According to evGW0 from r2SCAN, kawazulite (Bi2Te2Se) has an evGW0 direct band gap of 0.78 eV. In the lab, it shows a band gap of 0.3 eV (kawazulite, rhombohedral tetradymite-type, single crystal, 295 K, infrared reflectance with Kramers-Kronig analysis).
At the evGW0 from r2SCAN level, PbSb2O6-type calcium metaantimonate [P-31m] shows an evGW0 direct band gap of 6.25 eV.
According to evGW0 from r2SCAN, Ag2SiS3 [P21/c] has an evGW0 direct band gap of 3.00 eV.
At the evGW0 from r2SCAN level, LiZnInAsP [Pmm2] shows an evGW0 direct band gap of 1.28 eV.